Simulation summary

When TaWCo6 (space group Pmm2) (-2% biaxial strain in the (001) plane) is calculated with PBEsol+DMFT, the γ is 43.792 mJ/(mol K²).

As measured, VAs (Pnma) has a density of 6.28 g/cm³. We ran DFT (r2SCAN) on VAs (space group Cmcm) and found that its energy above the hull (EAH) is 0.0 meV atom⁻¹, its crystal binding energy relative to isolated atoms is 4.43 eV atom⁻¹, its density of states at the Fermi level is 0.29 per eV per atom, its unrenormalised electronic heat capacity coefficient is 1.38 mJ/(mol K²) and its density ρ is 6.39 g/cc.

When Ti₂MoB₂ (space group P4/mbm) is calculated with DFT (r2SCAN), the energy above the hull (EAH) is 21 meV atom⁻¹, the crystal binding energy relative to isolated atoms is 6.19 eV atom⁻¹, the density of states at the Fermi level is 0.47 per eV per atom, the unrenormalised electronic heat capacity coefficient is 5.60 mJ/(mol K²) and the density ρ is 6.19 g/cc.

Experiment gives MnB4 (monoclinic) a density of 4.45 g/cm³ (theoretical density). We ran DFT (r2SCAN) on MnB4 (space group Pnnm) and found that its energy above the hull (EAH) is 0.0 meV atom⁻¹, its crystal binding energy relative to isolated atoms is 5.83 eV atom⁻¹, its density of states at the Fermi level is 0.05 per eV per atom, its unrenormalised electronic heat capacity coefficient is 0.65 mJ/(mol K²) and its density ρ is 4.53 g/cc.

We ran PBEsol+DMFT on Mo₂V₂C₃ (space group R3m) (at 12 GPa) and found that its γ is 10.955 mJ/(mol K²).

We ran a learned potential, harmonic, at constant volume, on a structure that the potential relaxed and DFT didn't on Sc₃Al₅O₁₂ (space group Ia3̄d) and found that its constant-volume heat capacity CV at 298 K (MLIP, harmonic approximation) is 334 J/(mol K).

When Y₈GeP₃S₄ (space group R3̄m) is calculated with DFT (r2SCAN), the energy above the hull (EAH) is 7 meV atom⁻¹, the crystal binding energy relative to isolated atoms is 5.71 eV atom⁻¹, the density of states at the Fermi level is 0.29 per eV per atom, the unrenormalised electronic heat capacity coefficient is 10.7 mJ/(mol K²) and the density ρ is 4.65 g/cc.

When Mo₄TcSiB₂ (space group I4/mcm) is calculated with a learned potential, harmonic, at constant volume, without any electrons' part, on a structure that the potential relaxed and DFT didn't, the constant-volume heat capacity CV at 298 K (MLIP, harmonic approximation) is 166.4 J/(mol K).

When SrIrNi (space group Imma) (-1.6% uniaxial strain along [100]) is calculated with PBEsol+DMFT, the γ is 7.056 mJ/(mol K²).

When YScS2 (space group R3m) is calculated with DFT (r2SCAN), the energy above the hull (EAH) is 31 meV atom⁻¹, the crystal binding energy relative to isolated atoms is 5.68 eV atom⁻¹, the density of states at the Fermi level is 0.20 per eV per atom, the unrenormalised electronic heat capacity coefficient is 1.92 mJ/(mol K²) and the density ρ is 4.18 g/cc.

When CaN2 (I4/mmm) is measured, the bulk modulus is 89 GPa (298 K, synchrotron powder XRD in a diamond-anvil cell). We ran DFT (r2SCAN) on CaN₂ (space group I4/mmm) and found that its equilibrium volume at 300 K is 13.20 Å^3/atom, its crystal density (300 K) is 2.86 g/cc, its bulk modulus without zero-point or thermal effects is 82 GPa, its incompressibility at 0 K is 78 GPa, its incompressibility at 300 K is 75 GPa and its Cp(300 K) is 62.1 J/(mol K).

When double perovskite Ba2ScNbO6 (space group Fm-3m) is calculated with DFT (PBEsol), the minimum optical phonon frequency ω_min at the Γ point (imaginary modes negative) is 95.80 cm⁻¹, the coefficient of linear expansion at 300 K averaged over the three principal axes is 8.168 ppm/°C, the macroscopic Grüneisen parameter at 300 K is 1.591, the isobaric heat capacity at 300 K is 207.9 J/(mol K) and the standard entropy at 298.15 K is 234.2 J/(mol K).